DFT results

- α-WC, at p = 5 GPa: PET-OMat-S (machine-learned potential) lowest optical phonon frequency at Γ (imaginary shown as negative) 582.9 cm⁻¹
- orthorhombic SiGe (space group Pmma, no. 51), -2% (100) biaxial strain: Tersoff (force field) lowest optical phonon frequency at Γ (imaginary shown as negative) 179.4 cm⁻¹
- cubic K₂MoO₄ (potassium molybdenum oxide) (space group Fd3̄m, no. 227): PET-OMAD-S (machine-learned potential) lowest optical phonon frequency at Γ (imaginary shown as negative) 66.99 cm⁻¹, Tr(κL)/3 at 300 K 1.248 W/m·K, mean phonon thermal conductivity κph at 300 K, excluding phonon-isotope scattering 1.257 W/m·K
- B2 RuGa (space group Pm3̄m, no. 221), -1% (110) biaxial strain: DFT (PBEsol) lowest optical phonon frequency at Γ (imaginary shown as negative) 218.1 cm⁻¹, electron-phonon coupling constant λ 0.549, conduction-electron mean free path at 300 K 5.782 nm
- Ga2PAs (space group P3m1), +4.5% shear strain between [11-20] and [1-100]: GFN1-xTB (tight binding) lowest optical phonon frequency at Γ (imaginary shown as negative) 58.23 cm⁻¹
- hcp Mg (space group P6₃/mmc, no. 194), +4.5% (101̄0) biaxial strain, out-of-plane dimension fixed: DFT (PBEsol) lowest optical phonon frequency at Γ (imaginary shown as negative) 105.8 cm⁻¹, electron-phonon coupling constant λ 0.312, conduction-electron mean free path at 300 K 21.19 nm; vs lab value: unstrained Mg (P63/mmc): electron–phonon coupling constant 0.28 (point-contact (transport-like) lambda, free-electron model, point-contact spectroscopy)
- Nowotny–Juza LiZnP: PET-OMat-S+D3(BJ) (machine-learned potential) lowest optical phonon frequency at Γ (imaginary shown as negative) 247.7 cm⁻¹, Tr(κL)/3 at 300 K 12.46 W/m·K, mean phonon thermal conductivity κph at 300 K, excluding phonon-isotope scattering 12.87 W/m·K
- tetragonal Ti-Cu-Al compound TiCuAl₂ (space group P4/mmm, no. 123): DFT (PBEsol) lowest optical phonon frequency at Γ (imaginary shown as negative) 161.7 cm⁻¹, phonon-induced electrical resistivity parallel to the basal plane at 300 K 13.36 micro-ohm cm, phonon-limited resistivity along the c axis at 300 K 8.632 micro-ohm cm, electron-phonon coupling constant λ 0.188, conduction-electron mean free path at 300 K 12.72 nm
- NbTaAl2 (space group I4/mmm): DFT (PBEsol) lowest optical phonon frequency at Γ (imaginary shown as negative) 134.7 cm⁻¹
- hexagonal Al₂SeS (space group P6̄m2, no. 187): PBE+D3(BJ) lowest optical phonon frequency at Γ (imaginary shown as negative) 25.53 cm⁻¹
- AlB2-type MgB2 (space group P6/mmm), at 5 GPa: PET-OMat-S (machine-learned potential) lowest optical phonon frequency at Γ (imaginary shown as negative) 340.6 cm⁻¹
- alpha-quartz SiO₂, +1.2% (0001) biaxial strain: DFT (PBEsol) lowest optical phonon frequency at Γ (imaginary shown as negative) 113.4 cm⁻¹, Tr(κL)/3 at 300 K 4.019 W/m·K, κph(300 K) perpendicular to the c axis 3.341 W/m·K, c-axis κ_lat at 300 K 5.375 W/m·K, mean phonon thermal conductivity κph at 300 K, excluding phonon-isotope scattering 4.027 W/m·K; vs lab value: unstrained SiO2 (P3221): thermal conductivity 6.21 W/(m K) (in the basal plane, 300 K, TPRC recommended value from measurements); unstrained SiO2 (quartz, P3121): thermal conductivity 7.7 W/(m K) (at Earth-surface temperature); unstrained SiO2 (α-quartz, P3121): thermal conductivity 10.4 W/(m K) (single crystal, along c, 300 K)
- orthorhombic Pd-Fe compound PdFe₂ (space group Fmmm, no. 69): PET-OMat-S (machine-learned potential) lowest optical phonon frequency at Γ (imaginary shown as negative) 120.7 cm⁻¹
- cubic Ca₃AsCl₃ (space group Pm3̄m, no. 221): DFT (PBEsol) lowest optical phonon frequency at Γ (imaginary shown as negative) 70.30 cm⁻¹, Tr(κL)/3 at 300 K 3.504 W/m·K, mean phonon thermal conductivity κph at 300 K, excluding phonon-isotope scattering 3.551 W/m·K
- tetragonal YC₂ (space group I4/mmm, no. 139), -1% axial strain in the [001] direction: DFT (PBEsol) lowest optical phonon frequency at Γ (imaginary shown as negative) 335.7 cm⁻¹, phonon-induced electrical resistivity parallel to the basal plane at 300 K 15.93 micro-ohm cm, phonon-limited resistivity along the c axis at 300 K 8.903 micro-ohm cm, electron-phonon coupling constant λ 0.541, conduction-electron mean free path at 300 K 8.361 nm; vs lab value: unstrained YC2 (tetragonal, I4/mmm): resistivity 89 μΩ cm
- hexagonal NbC (niobium carbide) (space group P6̄m2, no. 187), at the lattice parameters of NbN: DFT (PBEsol) lowest optical phonon frequency at Γ (imaginary shown as negative) 545.5 cm⁻¹, phonon-induced electrical resistivity parallel to the basal plane at 300 K 37.49 micro-ohm cm, phonon-limited resistivity along the c axis at 300 K 36.51 micro-ohm cm, electron-phonon coupling constant λ 1.247, conduction-electron mean free path at 300 K 2.092 nm; vs lab value: unstrained NbC (Fm-3m): resistivity 35 μΩ cm (295 K, handbook value), electron–phonon coupling constant 0.61; unstrained NbC (cubic, Fm-3m): resistivity 51 μΩ cm